DFT results

formula, space group, case, functional, remark, result, measured
YAgAl4Ge2, R-3m, "(11-20) surface, 4.2 Å film", r2SCAN meta-GGA, -, mean distance to the nearest neighbour 2.584 Å; distance between the film's outermost nuclei 2.503 Å; shortest distance between two atoms 2.514 Å, -
Ag4SF, P-1, -, r2SCAN meta-GGA, -, computed band gap 0.16 eV, -
Ir7In, Fm-3m, "neutral vacant Ir site (next to 12 Ir), 32-atom cell", LAK, -, density of states within about 0.4 eV of the Fermi level 0.710 states/eV per atom, -
Cs6Ga4W3Mo3Te14, Cm, -, r2SCAN+rVV10, -, density 5.89 g/cm³; cohesive energy 3.82 eV/atom; states at Fermi level 0.092 per eV per atom, -
C20H22N2NiO10S2, P-1, -, r2SCAN+rVV10, -, mean Bader basin volume (N) 12.1 Å³; mean Bader basin volume (H) 4.7 Å³; mean Bader basin volume (Ni) 8.9 Å³; mean Bader basin volume (C) 10.4 Å³; mean Bader basin volume (O) 17.6 Å³; mean Bader basin volume (S) 5.1 Å³, -
C54 TiSi2, Fddd, "neutral Ti vacancy, Ti-rich", r2SCAN meta-GGA, -, formation energy 4.02 eV, -
BaCa2Ti2H14, I4/mmm, -, r2SCAN meta-GGA, -, quadrupole coupling size (Ca) 0.269 MHz; highest NQR line (Ca) 0.058 MHz; field gradient Vzz (Ti) -3.23 ×10²¹ V/m²; field gradient's asymmetry (Ti) 0.00; quadrupole coupling size (Ti) 19.3 MHz; highest NQR line (Ti) 4.13 MHz, -
CuCr3(PO4)4, Pm, at 600 K, r2SCAN+U, -, lattice thermal conductivity 5.3 W/(m K); isotopically pure lattice thermal conductivity 5.3 W/(m K); lattice thermal conductivity in 100 nm grains 3.8 W/(m K); lattice thermal diffusivity 1.6 mm²/s; isochoric heat capacity 3.36 MJ/(m³ K); heat capacity weighted anharmonic linewidth percent of frequency 2.4, -
Ag2Au8Ga, C2/m, -, r2SCAN meta-GGA, -, permittivity at 633 nm (ε1) -15; permittivity at 633 nm (ε2) 6.6, -
Sr4GeBr4, C2/m, -, r2SCAN+rVV10 shifted to the HSE06 gap, -, refractive index at 589 nm (along b) 2.74; refractive index at 589 nm (at 10° from c) 2.78; refractive index at 589 nm (nearly perpendicular to the bc plane) 2.97, -
"interfacial aluminum impurity on silicon lattice sites, NiSi(001) on Si(001)", -, 1.12×10¹⁴ per cm², HSE06 hybrid DFT, the contact is strongly strained; this method puts another site lower; an idealized interface; the same calculation in r2SCAN failed its lab check, segregation energy (from the interior of Si) -1.69 eV; segregation energy (from the interior of NiSi) -0.13 eV; partition energy (inside NiSi less inside Si) -1.56 eV, -
Mg3BiSb (01-11) surface, P3m1, "outermost layer Bi, subsurface Mg, from the bulk band edges", HSE06 hybrid DFT, -, surface electron affinity 4.33 eV, -
ZrNb3Mn8, Cm, -, r2SCAN meta-GGA, -, magnetic moment 0.00 μB/atom, -
defect chalcopyrite HgAl2Se4, I-4, "Mn substituting for Al, site 2c at 0 0.5 0.25", r2SCAN with HSE06 band edges, further charges may be stable, unpaired electrons (charge +2) 2; unpaired electrons (charge +1) 3; unpaired electrons (charge 0) 4; unpaired electrons (charge -1) 5, -
ZnO, P63mc, at 300 K, r2SCAN meta-GGA, -, lattice thermal conductivity 35 W/(m K); isotopically pure lattice thermal conductivity 38 W/(m K); lattice thermal conductivity in 100 nm grains 17 W/(m K); lattice thermal diffusivity 12 mm²/s; isochoric heat capacity 2.81 MJ/(m³ K); heat capacity weighted anharmonic linewidth percent of frequency 0.73, "ZnO (wurtzite, P63mc): thermal conductivity = 60 W/(m K) (300 K)"
C12H14CoF2N2O8, C2/m, -, r2SCAN+rVV10 shifted to the HSE06 gap, -, refractive index at long wavelengths 1.67; electronic permittivity 2.79; refractive index at 589 nm 1.70; birefringence at long wavelengths 0.290; birefringence at 589 nm 0.318; Abbe number 34, -
La0.25Sr0.75Pd2Ge2, I4/mmm, random alloy, r2SCAN meta-GGA, -, formation energy -0.77 eV/atom, -
niobium oxide phosphate (NbO(PO4)), P4/n, at 300 K, r2SCAN meta-GGA, -, lattice thermal conductivity (a) 12 W/(m K); lattice thermal conductivity (b) 12 W/(m K); lattice thermal conductivity (c) 6.3 W/(m K), -
Be2Cd3SSe4, I-4m2, -, mBJ, -, hole mass (harmonic mean over directions) 0.509 m_e, -
GdBiO4 (021) surface, C2/c, "outermost layer half a plane of O, subsurface O, half a plane of O and O", r2SCAN meta-GGA, -, filled surface states above valence top 0.54 eV; tensile surface stress averaged over directions 1.0 N/m, -
Ba2CuIrO6, I4/m, -, r2SCAN meta-GGA, -, density 7.81 g/cm³; energy above competing phases 14 meV/atom; cohesive energy 5.01 eV/atom, -
Y6AuC3, P21/m, -, r2SCAN meta-GGA, -, states at the Fermi level 0.54 per eV per atom, -
HfRhPdPt, Pmmm, -, r2SCAN meta-GGA, -, volume 15.6 Å³/atom, -
Nb3V2W3, Immm, -, GGA-PBEsol, -, elastic Debye temperature 346.2 K, -
AlYAu2, Fm-3m, -, OFR2, -, density of states within about 0.2 eV of the Fermi level 0.416 states/eV per atom; mean Fermi velocity 8.148 10⁵ m/s, -
Pd5AuZn4, P4/mmm, -, r2SCAN meta-GGA, -, unscreened plasma energy of free electrons 6.68 eV; least unscreened plasma energy over polarisations 6.24 eV; plasmonic quality −ε1/ε2 at 633 nm 0.65; sunlight absorbed by an opaque piece 32 %; daylight through a 10 nm film 35 %; width of hyperbolic range 0.00 eV, -
PtAu14In, Amm2, -, r2SCAN meta-GGA, -, nearest neighbours (Au–Au) 2.86 Å; nearest neighbours (Pt–In) 2.87 Å, -
La2SeS2, P-3m1, (0001) surface, r2SCAN meta-GGA, -, surface energy 0.45 J/m2, -
zinc orthosilicate (Zn2SiO4), I-42m, -, r2SCAN meta-GGA, -, volume 12.3 Å³/atom, Zn2SiO4 (R-3): volume = 12.46 Å³/atom (diffraction)
Ba3HfF10, Cmcm, Nb substituting for Hf, r2SCAN with HSE06 band edges, -, emission width at 300 K (hole capture at charge 0) 0.71 eV, -
BaZnSnF6, P3, -, r2SCAN meta-GGA, -, formation energy -3.04 eV/atom, -
"a-W-La (20 at.% La, balance W)", -, -, r2SCAN meta-GGA, a learned potential made the glass; the alloy has partly unmixed; this method failed its lab check, total thermal conductivity (600 K) 10.3 W/(m K), -